Measurements on unstrained MnBa2P2O8 (P21/c) find a volume of 14.89 Å³/atom (diffraction). With CHGNet 0.3.0 (machine-learned potential), we obtain for monoclinic MnBa2P2O8 in C2/m, No. 12 (ε_biax = +1.6% in the (001) plane) a mean atomic volume of 17.4 Å³ per atom.
Calculations on orthorhombic Al2Ti (100) in Pmmn, No. 59 (4.6-Å-thick slab) with DFT (r2SCAN) yield an E_vac − E_F of 3.86 eV.
Calculations on NdSb2 in Cmce with r²SCAN+rVV10 yield an enthalpy of formation of -0.97 eV/atom.
Calculations on rhombohedral Mg17LaCa in R3m, No. 160 with DFT (r2SCAN) yield an electronic DOS at the Fermi energy of 0.42 per eV per atom.
With HSE06+D3(BJ), we obtain for rhombohedral GeBiTe3 in R-3, No. 148 a mean atomic volume of 31.2 Å³ per atom.
Calculations on orthorhombic SnAuCa4N2 (010) in Amm2, No. 38 (8.7-Å-thick slab) with HSEsol yield a computed energy band gap of 0.00 eV.
With hybrid DFT (HSE06), we obtain for Na6O(SO4)2 in Fm-3m an electronic contribution to the dielectric constant of 2.18, a n of 1.48, a Δn of 0.000, a reflectance in the transparent region below the gap of 0.037 and an α_el of 15.1 Å³ per formula unit.
Calculations on orthorhombic CuTb4S3 (010) in Cmmm, No. 65 with DFT (r2SCAN) yield a surface energy γ of 0.82 J/m².